formula	symmetry	experiment	theory	G [GPa]	elastic modulus [GPa]	lateral contraction ratio ν	density ρ [g/cm3]	bulk modulus (K) [GPa]	Ranganathan–Ostoja-Starzewski anisotropy index
scheelite-type YVO4	I41/a	bulk modulus 138 GPa (powder, high-pressure XRD); YVO4 (I41/amd): Young's modulus 133 GPa, Poisson's ratio 0.33 (single crystal, Nd-doped); YVO4 (zircon, I41/amd): density 4.23 g/cm³ (single crystal)	r2SCAN	64.3	169	0.32	4.78	154	0.38